Simulation summary

| Formula | Space group | System | Method | Remark | Result | lab value |
|---|---|---|---|---|---|---|
| Cs₅RbZnFeO₅ | Cm | - | r²SCAN+U shifted to the HSE06 gap | - | zero-frequency electronic refractive index 1.84; high-frequency relative permittivity 3.40; refractive index at a wavelength of 589 nm 1.91; long-wavelength Δn 0.037; Δn(589 nm) 0.051; threshold energy for direct absorption of 1 per micrometer 2.89 eV | - |
| Ba₂AgP (barium silver phosphide) | R3m | - | hybrid DFT (HSE06) | - | theoretical direct band gap 1.43 eV; theoretical SOC-corrected band gap 1.17 eV | - |
| Mn₄Fe₂GeSi | P4̄m2 | - | PET-OMat-S (machine-learned potential) | - | lowest ω_opt(Γ) (< 0 if imaginary) 151.8 cm-1 | - |
| intermetallic LuIrSn | P6̄2m | - | DFT (r2SCAN) | - | density of electronic states at εF 0.56 per eV per atom | - |
| wurtzite aluminium arsenide | P6₃mc | V_Al defect | r²SCAN with HSE06 band edges | further charges may be stable | (3+/0) charge transition level above the VBM 0.45 eV; (3+/0) charge transition level below the CBM 1.94 eV; (0/−) charge transition level above the VBM 0.57 eV; (0/−) charge transition level below the CBM 1.82 eV; (2−/3−) charge transition level above the VBM 1.50 eV; (2−/3−) charge transition level below the CBM 0.89 eV | - |
| Ti3Sn | Pm-3m | 119Sn Mössbauer spectrum | DFT (r2SCAN) | - | isomeric shift of Sn referred to CaSnO₃ or SnO₂ 1.47 mm/s; ΔEQ(Sn) 0.00 mm/s | - |
| CaTe | R-3m | - | HSE12s | - | theoretical energy gap 3.0 eV | CaTe (Fm-3m): optical gap = 4.1 eV |
| La2YbNiPt2Pb3 | Amm2 | - | DFT (r2SCAN) | - | principal component of the electric field gradient at the lanthanum site 4.25 ×10²¹ V/m²; EFG asymmetry (La) 0.51; magnitude of e²qQ/h at the La site 21.2 MHz; position of the highest-frequency peak in the lanthanum NQR spectrum 4.41 MHz; principal component of the electric field gradient at the nickel site 2.88 ×10²¹ V/m²; EFG asymmetry (Ni) 0.32 | - |
| RbCu₂I₃ (rubidium copper iodide) | Cmcm | - | r²SCAN+rVV10 shifted to the HSE06 gap | - | threshold energy for direct absorption of 1 per micrometer 3.78 eV; theoretical absorption onset relative to the band gap 0.18 eV; threshold energy for direct absorption of 10 per micrometer 4.43 eV; 589 nm absorption coefficient due to k-conserving transitions 0.00 per μm; ideal PCE at 0.5 μm absorber thickness (direct transitions only) 0.5 % | - |
| Pb₇Bi₃O₂ (lead bismuth oxide) | I4/mmm | - | DFT (LDA) | - | volume per atom 27 Å3/atom | - |
| Y₀.₇₅La₀.₂₅ScO₃ | Pnma | random solid solution | DFT (r2SCAN) | - | enthalpy of mixing 8.9 meV per atom; regular-solution interaction parameter 0.239 eV per shared site; density 5.15 g/cc; (V − V_Vegard)/V_Vegard 0.2 % | - |
| crystalline Ru3Tc on amorphous HfO2 with 2 O/nm² between them | - | - | r²SCAN with HSE06 band edges | a learned potential made the glass; doubtful | Schottky barrier height for holes 3.417 eV | - |
| intermetallic LaSc₂In₃ | P4/mmm | - | DFT (r2SCAN) | - | ε″ (interband, 0.5 eV) 43; ε″ (interband, 0.75 eV) 47; ε″ (interband, 1 eV) 49; ε″ (interband, 1.25 eV) 42; ε″ (interband, 1.5 eV) 28; ε″ (interband, 2 eV) 20 | - |
| V₆Cr₅Ge (vanadium chromium germanide) | Immm | - | DFT (r2SCAN) | - | 4p orbital population per Ge atom (occupied states) 3.3; mean energy of the filled germanium 4p states measured from the Fermi level -3.82 eV | - |
| In₃PBi₂ | P3m1 | - | DFT (PBEsol) | - | lowest ω_opt(Γ) (< 0 if imaginary) 20.75 cm-1 | - |
| Ca6N2Se3 | R-3c | - | DFT (r2SCAN) | - | max. phonon frequency 555 cm-1; zone-center wavenumber νLO of the highest longitudinal mode 555 cm-1; ⟨ωph⟩ 209 cm-1; Debye temperature from the mean lattice vibrational frequency 402 K; widest phononic band gap 15 cm-1; E_ZPE 39.0 meV per atom | - |
| Mn₂Ti₃N₅ (manganese titanium nitride) | P4/mmm | - | r²SCAN+U | - | maximum local magnetic moment 3.73 Bohr magnetons; Js 0.24 T; unsigned degree of spin polarisation at EF 5 %; energy by which FM order is favored over the best competing order -12 meV per magnetic atom | - |
| Rb₂AgAs₃Se₆ | P2₁/c | As_Ag defect, under the most favorable growth conditions for the defect | r²SCAN+rVV10 with HSE06 band edges | further charges may be stable | defect formation energy of the +2 charge state for EF at the valence band edge -0.05 eV; defect formation energy of the +1 charge state for EF at the valence band edge 0.59 eV; defect formation energy of the 0 charge state for EF at the valence band edge 1.12 eV | - |
| wurtz-stannite Cu₂CdSiS₄ | - | external pressure of 2.5 GPa | hybrid DFT (HSE06) | - | distance from cadmium to the furthest atom in its first coordination sphere 2.540 Å; relative change in volume ΔV/V0 -3.123 % | - |
| La3Pd4Sn4 | Immm | - | DFT (r2SCAN) | - | density of states at the Fermi energy including spin-orbit interaction 0.56 per eV per atom | - |
| Ga6As | R-3m | temperature: 300 | Boltzmann equation in r²SCAN | - | average phonon linewidth-to-frequency ratio at 300 K from the Boltzmann transport equation with r2SCAN 3.34 %; fraction of the phonon thermal conductivity carried by interband tunneling at 300 K (r2SCAN BTE) 5.81 % | - |
| RbBa2SbO5 | Immm | - | DFT (r2SCAN) | - | effective mass of electrons 0.48 mₑ | - |
| MgIr₂Si₂ (magnesium iridium silicide) | I4/mmm | - | DFT (r2SCAN) | - | formation energy -0.7 eV per atom | - |
| NH4NaS | R-3m | - | r²SCAN+rVV10 | - | effective mass of electrons 0.37 mₑ | - |